Simulation summary

- LiBaCrF6 (P21/c): r2SCAN+U formation energy -3.52 eV per atom
- sodium hydride (Fm-3m): r2SCAN shifted to the HSE06 gap onset of direct absorption at 10 per μm 5.83 eV, direct absorption at 589 nm 0.00 per μm, efficiency of an ideal solar cell 0.5 μm thick by direct absorption 0.0 %
- copper aluminate (Cm), at T = 600 K: r2SCAN meta-GGA lattice thermal conductivity (a) 2.8 W/(m K), lattice thermal conductivity (b) 2.8 W/(m K), lattice thermal conductivity (c) 2.5 W/(m K)
- N3YZr2 (I4/mmm), biaxially strained by +0.5% in the (001) plane: HSE06 hybrid DFT density of states within about 0.2 eV of the Fermi level 0.201 states/eV per atom, energy relative to the unstrained cell 1.037 meV/atom, mean in-plane stress, positive in tension 2.567 GPa
- AgLa2Si3 (P-6m2): DFT (PBEsol) formation energy -0.66 eV per atom
- Fe9NbTi2 (R-3m): r2SCAN meta-GGA electrons per atom (filled shells, Ti 3d) 2.9, band centre from the Fermi level (filled shells, Ti 3d) -2.04 eV, electrons per atom (filled shells, Nb 4d) 4.3, band centre from the Fermi level (filled shells, Nb 4d) -2.60 eV, electrons per atom (filled shells, Fe 3d) 6.8, band centre from the Fermi level (filled shells, Fe 3d) -2.67 eV
- CdCl4Mn (R-3m): r2SCAN+U+rVV10 Curie temperature 7.3 K, mean field temperature 21 K, Curie Weiss temperature 21 K, magnon bandwidth 3.4 meV
- PdCu6Zn2 (Immm): r2SCAN meta-GGA field gradient Vzz (Pd) -3.19 ×10²¹ V/m², field gradient's asymmetry (Pd) 0.70, quadrupole coupling size (Pd) 50.9 MHz, highest NQR line (Pd) 14.2 MHz, field gradient Vzz (Zn) 1.09 ×10²¹ V/m², field gradient's asymmetry (Zn) 0.86
- Br6MnTi (R-3): r2SCAN meta-GGA formation energy -1.38 eV per atom
- tetragonal BaO2 (I4/mmm): r2SCAN meta-GGA (remark: without LO-TO splitting) highest zone-center phonon 908 cm⁻¹; vs experimental value: highest zone-centre phonon 843 cm⁻¹ (powder, Raman)
- zinc-blende aluminum arsenide, C(As): r2SCAN with HSE06 band edges transition level above valence band (0/-1) 0.10 eV, transition level below conduction band (0/-1) 2.00 eV
- Ba2RhPd3Ge4 (P-4m2): r2SCAN meta-GGA resistivity times mean free path along worst axis 45.9 ×10⁻¹⁶ Ω m²
- GaGeTc (I4/mmm): r2SCAN meta-GGA magnetic moment 0.00 μB per atom
- Mg2NpO6Zn (R3): r2SCAN shifted to the HSE06 gap onset of direct absorption at 1 per μm 4.08 eV, calculated onset above band gap 0.54 eV, onset of direct absorption at 10 per μm 4.67 eV, direct absorption at 589 nm 0.00 per μm, efficiency of an ideal solar cell 0.5 μm thick by direct absorption 0.0 %
- BaPb3S6Sr2 (C2/m): r2SCAN meta-GGA lowest optical phonon at the zone centre (negative if imaginary) 37.94 cm⁻¹, mean electronic relative permittivity 6.549, long-wavelength refractive index (mean over directions) 2.559
- BaSb2 (P21/m): r2SCAN + SOC (remark: The undoped crystal's own electrons and holes change the coefficient by 10 μV/K or more up to 10²⁰ per cm³ at 300 K, up to 10²⁰ at 600 K and up to 10²⁰ at 900 K, and the second set's often at heavier doping and lower temperature too. Those values, of which some even have their sign reversed, hang on the overlap, and on giving electrons and holes the same relaxation time. r2SCAN can close a real gap) undoped Seebeck coefficient (best conducting, 300 K) -66 μV/K, undoped Seebeck coefficient (best conducting, 600 K) -74 μV/K, undoped Seebeck coefficient (best conducting, 900 K) -69 μV/K, undoped Seebeck coefficient (second, 300 K) 47 μV/K, undoped Seebeck coefficient (second, 600 K) 62 μV/K, undoped Seebeck coefficient (second, 900 K) 47 μV/K